Formula & Symmetry & System & Method & Remark & Result & measured \\
\hline
hcp Zn & P63/mmc & +4.5% biaxial strain in the (11-20) plane, other dimensions held & GGA-PBEsol & - & electron-phonon coupling strength λ 1.026; electron MFP at 300 K 7.316 nm & unstrained Zn (P63/mmc): electron–phonon coupling constant 0.38 (by McMillan's formula, from measured Tc with mu* = 0.13) \\
Zn4SrO5 & Amm2, No. 38 & - & a calculation of effective masses (r²SCAN on HSE06's structure, without spin-orbit coupling) & - & avg. m_h* 2.06 m₀; electron DOS mass 0.28 m₀; lightest principal electron mass 0.28 m₀; effective electron mass m_n* in the direction of largest mass 0.29 m₀; splitting between the lowest and next conduction bands at the conduction band minimum 3.36 eV; hole density-of-states effective mass 2.66 m₀ & - \\
CaSrTe2 & P4/mmm, No. 123 & - & PET-OMAD-S (machine-learned potential) & - & G_VRH 23.10 GPa; isotropic Young's modulus in the Voigt–Reuss–Hill (VRH) scheme 58.01 GPa; highest phonon frequency at q = 0 for the cell used in the calculation 147.8 cm-1; mixing enthalpy with respect to Fm-3m SrTe and Fm-3m CaTe 18.57 meV atom⁻¹; VRH Poisson's ratio 0.256; longitudinal wave velocity of the polycrystalline aggregate 3.865 km/s & - \\
InBP2 & P-4m2, No. 115 & - & GGA-PBEsol & - & heat of formation 0.1 eV per atom & - \\
(111)-oriented L12 Pd3Sc surface & - & slab thickness = 6.8 Å & WC & doubtful: it includes the strain energy of another functional's geometry & E_surf 1.8 J/m^2 & - \\
cubic BaF2 & - & +1.2% [001] uniaxial strain & vdW-DF & - & strain-induced change in total energy 0.685 meV atom⁻¹; uniaxial stress (+ tensile, − compressive) 0.911 GPa & - \\
CdZn5S6 & P31m, No. 157 & - & Stillinger-Weber (force field) & - & mixing enthalpy with respect to P63mc CdS and P63mc ZnS 7.179 meV atom⁻¹ & - \\
RuScH & Pmma, No. 51 & - & r²SCAN & - & ρ_calc 6.84 g/cc; energy relative to competing phases -47 meV atom⁻¹; cohesive energy per atom 4.84 eV per atom; DOS(E_F) 0.16 per eV per atom & - \\
Pt/Ru(0001) under −1% strain at 25 °C and 1 Pa & - & - & PBE & - & min. ΔE_ex with the 2nd layer 0.52 eV; O + H activation energy E_a 0.66 eV; log10 of the cleaning time in s -1.15 & - \\
Sn2NaAs2 & C2/m, No. 12 & - & PET-MAD-S 1.6 (machine-learned potential) & - & average volume per atom 26 Å3/atom & Sn2NaAs2 (R-3m): volume 25.55 Å³/atom (diffraction) \\
Mn3O4 & Pbcm & - & r²SCAN+U & - & maximum on-site magnetic moment 4.21 Bohr magnetons; J_s 0.00 T; energy by which FM order is favored over the best competing order -30 meV per magnetic atom & Mn3O4 (body-centred tetragonal, I41/amd): saturation magnetisation 0.274 T (0 K); Mn3O4 (hausmannite, I41/amd): ordered moment 3.64 μB (for Mn, 4.7 K, octahedral B site) \\
Li2O2 & Pmmn, No. 59 & - & r²SCAN & - & theoretical E_g^dir 3.42 eV & Li2O2 (P63/mmc): optical gap 3.0 eV (powder, 295 K, UV/Vis diffuse reflectance) \\